DFT results

[HISS] Mo2LaSi2N (space group I4/mmm, tetragonal): volume = 16.6 Å3/atom
[r2SCAN+U] NiCu2SiO5 (space group C2/m, monoclinic): net magnetization = 0.00 Bohr magnetons per atom
[r2SCAN with spin–orbit coupling] BaCuO2 (space group P63/mmc): orbital moment of Cu for c-axis magnetisation = 0.052 μB, orbital moment of O for c-axis magnetisation = 0.016 μB, orbital contribution to the Cu magnetic moment with spins oriented along [0.88 1 0] = 0.044 μB, orbital contribution to the O magnetic moment with spins oriented along [0.88 1 0] = -0.001 μB
[r2SCAN+rVV10] CdI2-type cobalt(II) bromide: enthalpy of formation = -0.63 eV/atom; vs measured: formation enthalpy -220.9 kJ/mol (C6, 298 K)
[r²SCAN] Y6GeTe2S3 (space group C2/m, monoclinic): imaginary part of the dielectric constant due to interband transitions at 0.5 eV = 32, imaginary part of the dielectric constant due to interband transitions at 0.75 eV = 22, imaginary part of the dielectric constant due to interband transitions at 1 eV = 25, imaginary part of the dielectric constant due to interband transitions at 1.25 eV = 11, imaginary part of the dielectric constant due to interband transitions at 1.5 eV = 7.0, imaginary part of the dielectric constant due to interband transitions at 2 eV = 6.4
[r2SCAN with HSE06 band edges] orthorhombic K2TiO3 (space group #63), Tm at the K position, growth conditions giving the lowest defect formation energy (remark: further charges may be stable): defect formation energy with E_F halfway between the VBM and CBM = -1.11 eV
[r²SCAN] GaTa2 (space group I4/mmm, tetragonal): volume = 17.0 Å3/atom
[r2SCAN+U] h-yttrium manganite (space group P6_3cm, hexagonal) (remark: without LO-TO splitting): highest Γ-point phonon frequency = 755 1/cm; vs measured: highest zone-centre phonon 685 cm⁻¹ (10 K, Raman)
[r2SCAN with HSE06 band edges] AlAgGe2O6 (space group C2/c, monoclinic), gallium dopant on a germanium site (GaGe), in equilibrium with the phases into which the crystal would decompose (remark: further charges may be stable): defect formation energy ΔH_D,q (q = -1, E_F = E_V) = 2.06 eV
[DD-RSH-CAM] C (space group Fd-3m), Pd on C's site: emission bandwidth at 300 K for electron capture by a center of charge +1 = 0.38 eV
[r2SCAN with the gap of HSE06, with independent particles] Be3Ca3Te2O12 (space group Ia-3d, cubic): highest principal refractive index n_max (λ → ∞) = 1.82, E_0 (Wemple-DiDomenico model) = 11.6 eV
[r²SCAN] Ba5Ti4MoO15 (space group Cmmm), (110) surface, ending in TiO2 over BaO, TiO2, BaO, TiO2, BaO and MoO2 and, on the other side, ending in BaO over TiO2, BaO and MoO2: average surface energy = 1.42 J/m2, azimuthally averaged mean surface stress (tensile > 0) = -0.2 N/m
[r2SCAN+U] CoLi2F4 (space group C2/m, monoclinic): E above hull = 20 meV atom⁻¹, D_calc = 3.41 g/cm³
[r2SCAN+rVV10] MgCe2Rb2S6 (space group C2/m, monoclinic): enthalpy of formation = -1.82 eV/atom
[r²SCAN] Co5NiS8 (space group F-43m, cubic): site-resolved magnetic moment (Ni) = -0.69 μB
[r²SCAN] barium metatantalate (space group Pmma, orthorhombic), (001) face, outermost layer 2 O, subsurface Ta2O2, from the bulk band edges: surface ionization potential (IP) = 6.69 eV
[r²SCAN] Al5PtY (space group P4/mmm, tetragonal): ρλ along the worst axis = 27.9 ×10⁻¹⁶ Ω m²
[r²SCAN] In2Zn2Sr (space group I4/mmm, tetragonal): imaginary part of the dielectric constant due to interband transitions at 0.5 eV = 27, imaginary part of the dielectric constant due to interband transitions at 0.75 eV = 22, imaginary part of the dielectric constant due to interband transitions at 1 eV = 12, imaginary part of the dielectric constant due to interband transitions at 1.25 eV = 15, imaginary part of the dielectric constant due to interband transitions at 1.5 eV = 21, imaginary part of the dielectric constant due to interband transitions at 2 eV = 17
[r²SCAN] Zn4CrSe5 (space group Cm): net magnetization = 0.20 T, spin polarization ratio at the Fermi level = 100 %
[r²SCAN] Eu3GeO (space group Imma, orthorhombic): D_calc = 7.63 g/cm³, decomposition energy ΔE_d (compound minus competing phases) = -19 meV atom⁻¹, cohesive energy (E_coh) = 4.30 eV/atom, total density of states (TDOS) at E_F = 0.26 per eV per atom
[r²SCAN] MoY2O6 (space group P4_2/mnm, tetragonal): average ħω_LO = 76 meV
[r²SCAN] Tc2MoTi (space group Fm-3m, cubic): net magnetization = 0.00 Bohr magnetons per atom
[r²SCAN] NbLiO2F2 (space group P2_1/c, monoclinic): ⟨V_Bader⟩(Li) = 3.1 Å³, ⟨V_Bader⟩(Nb) = 9.0 Å³, ⟨V_Bader⟩(O) = 13.8 Å³, ⟨V_Bader⟩(F) = 14.0 Å³
[r²SCAN] GaCu2Ni2 (space group C2/m, monoclinic): real part of the dielectric function at 633 nm = -7.4, imaginary part of the dielectric function at 633 nm = 14